Computed values

Li2Ge2Se5 (Cmc21); HSE06; theoretical band gap 2.59 eV
Zn3SbBr3 (R3m); r2SCAN+rVV10; formation energy -0.54 eV per atom
NaCl-type strontia; r2SCAN, Reuss's bound at 300 K; Reuss bulk modulus at 300 K by r2SCAN 89 GPa; vs experimental value: bulk modulus 84.4 GPa (240 K, from single-crystal elastic constants)
CrCl2 (chromous chloride) (Pnnm); r2SCAN+rVV10; volume 22.1 Å³ per atom; vs experimental value: volume 22.88 Å³/atom (diffraction)
Cd4GeI4 (I-4); r2SCAN+rVV10; volume 37.6 Å³ per atom
NaLiZnTe2 (P3m1); r2SCAN+rVV10; magnetic moment 0.00 μB per atom
HfO2 (hafnia) (P42/nmc); r2SCAN; volume 11.0 Å³ per atom; vs experimental value: HfO2 (P21/c): volume 11.53 Å³/atom (diffraction)
TiW2 (I4/mmm); EAM (force field); elastic constant C44 133.6 GPa; Poisson's ratio (Hill average) 0.281; longitudinal speed of sound in a polycrystal 5.145 km/s; transverse speed of sound in a polycrystal 2.842 km/s; elastic Debye temperature 371.4 K
Cs3GeF5 (Pm); r2SCAN; magnetic moment 0.00 μB per atom
TiVIr3Zn (P4/nmm); r2SCAN; formation energy -0.69 eV per atom
Cs2GeF6 (P-3m1); HSE06; formation energy -2.88 eV per atom
CoBe2Zn2 (I4/mmm); r2SCAN; density 6.53 g/cm³; energy above competing phases 57 meV/atom; cohesive energy 3.14 eV/atom; states at Fermi level 0.26 per eV per atom